DFT results

r²SCAN+U run on LiFeAs2O7 (C2, no. 5) finished: AFM–PM transition temperature T_N = 39 K, mean-field transition temperature T_MF = 70 K, Curie–Weiss θ = -80 K; vs lab value: Néel temperature 35 K (approximate; incommensurate spiral order, neutron powder diffraction)
HSE06 run on Hf2MnS4 (hafnium manganese sulfide) (C2/m, no. 12) finished: theoretical band gap E_g = 0.00 eV
r2SCAN run on 2H delafossite copper gallium oxide, at 300 K finished: frequency below which phonons contribute 50% of κ_L in 100 nm grains = 129 cm^-1, frequency below which phonons contribute 90% of κ_L in 100 nm grains = 294 cm^-1
r2SCAN run on Cs2YCd3F12 (R-3m) finished: DOS at the Fermi level = 0.26 per eV per atom
r2SCAN run on Ir2ZnIn2 (C2/c), 193Ir Mössbauer spectrum finished: Ir IS vs. Ir metal = -0.03 mm/s
r²SCAN+rVV10 run on orthorhombic yttrium indium oxide finished: theoretical band gap E_g = 3.45 eV; vs lab value: YInO3 (P63cm): band gap 3.8 eV (powder, diffuse reflectance edge)
HSE06 with independent particles run on SrMnAsF (P4/nmm, no. 129) finished: electronic dielectric constant ε_∞ (HSE06, IPA) = 6.34, absorption coefficient α at λ = 248 nm from the HSE06 band structure = 67.74 per μm
r2SCAN run on Zn7O2(AsO6)(AsO4) (Imma, no. 74) finished: electron mass parallel to the a-axis = 0.27 mₑ, effective electron mass in the b direction = 0.28 mₑ, effective mass of electrons along the crystallographic c axis = 0.29 mₑ
rVV10 run on intermetallic Fe7Pd (Pmmm, no. 47) finished: V/N = 12.4 Å^3/atom
r2SCAN run on intermetallic NiCu2Au (I-4m2, no. 119) finished: ρλ along the worst axis = 9.27 ×10⁻¹⁶ Ω m²
G0W0+BSE run on Ba2AlTaO6 (Fm-3m), at 5 GPa finished: ground-state direct-exciton binding energy = 0.739 eV, RI at 589 nm (incl. excitons) = 2.189
LDA run on CaZrP2O8 (P-3m1, no. 164) finished: effective mass of electrons = 0.67 mₑ